rock-salt AgBr in Fm-3m was studied in HSEsol, where its calculated bandgap equals 1.85 eV. When AgBr (Fm-3m) is measured, the band gap is 2.69 eV (4.2 K, optical absorption).